We ran r2SCAN+U+rVV10 shifted to the HSE06 gap on Cs6Mn3Cl14 [P3] and found that its static index of refraction (electronic only) is 1.71, its ε_inf is 2.91, its real part of the complex refractive index at 589 nm is 1.73, its long-wavelength birefringence is 0.023, its birefringence (λ = 589 nm) is 0.014 and its E_onset (direct absorption, α = 1/μm) is 1.26 eV. We ran DFT-r2SCAN on TiNiIn5 [P4/mmm] and found that its E_f is -0.12 eV atom⁻¹. When S [P3221] (shear strain of +1.2% between the [1-100] and [11-20] directions) is calculated with rVV10, the wavenumber of the lowest-lying optical phonon at the Brillouin zone centre (negative if imaginary) is 19.01 1/cm. When NaCoH2BP2O9 [P21/c] is calculated with r2SCAN+U and HSE06, the static k value is 5.5. When a Nb3WC4(11-20) slab [R-3m] (7.8 Å thick) is calculated with DFT-PBEsol, the DOS near E_F (about ±0.2 eV) is 0.538 states/eV per atom. We ran r2SCAN with HSE06 band edges on a Cl substitutional on O (ClO) in Ca3SiO [Imma] (in the growth regime where the defect forms most readily) (remark: further charges may be stable) and found that its defect formation energy at mid-gap is 2.09 eV. When a Li substitutional on Sr (LiSr) in Sr3Ga2O6 [I4/mmm] (Wyckoff 4e, x = 0, y = 0, z = 0.18) is calculated with DD-RSH-CAM (remark: further charges may be stable), the (-1/0) charge transition level above the VBM is 1.39 eV and the (-1/0) charge transition level below the CBM is 2.95 eV. When antisite Ga on the Nd sublattice (GaNd) in NdGa3(BO3)4 [R32] is calculated with r2SCAN with HSE06 band edges (remark: further charges may be stable), the zero-phonon energy for hole capture at a centre of charge -2 is 4.38 eV, the d_FC (hole capture, initial charge state -2) is 1.54 eV, the average phonon energy for hole capture in charge state -2 is 62 meV, the lower limit of the Huang-Rhys parameter for hole capture at q = -2 is 24.7 and the PL peak position for radiative hole capture by the -2 charge state is 2.84 eV. When Ba2MnTeSe2 [Pnma] is calculated with r2SCAN+rVV10 and PBEsol+U, the band center of the strongest IR absorption is 114 1/cm, the integrated IR intensity (strongest peak) is 180 km/mol, the IR intensity summed over all modes is 1004 km/mol and the largest ω_LO among the polar modes is 238 1/cm. We ran r2SCAN + SOC on HoTe3 [Cmcm] (remark: The undoped crystal's own electrons and holes change the coefficient by 10 μV/K or more up to 10²¹ per cm³ at 300 K, up to 10²¹ at 600 K and up to 10²¹ at 900 K, and the second set's often at heavier doping and lower temperature too. Those values, of which some even have their sign reversed, hang on the overlap, and on giving electrons and holes the same relaxation time. r2SCAN can close a real gap) and found that its Seebeck coefficient at zero doping and T = 300 K is -4 μV K⁻¹, its Seebeck coefficient at zero doping and T = 600 K is -6 μV K⁻¹ and its Seebeck coefficient at zero doping and T = 900 K is -9 μV K⁻¹. When a TbMgSn(1 0 1) slab [I4/mmm] (terminated by a half-occupied layer of Mg, with Tb beneath) is calculated with DFT-r2SCAN, the mean in-plane tensile surface stress is 0.4 N/m. When MnCoGe [Pnma] (shear strain of +1.12% between the [100] and [001] directions) is calculated with DFT-r2SCAN, the DOS near E_F (about ±0.4 eV) is 0.353 states/eV per atom, the spin polarisation of the electronic states near the Fermi level is -8.99 % and the largest on-site spin moment is 3.440 μB. When unstrained MnCoGe (Pnma) is measured, the ordered moment is 3.54 μB (for Mn, 1.2 K, neutron powder diffraction).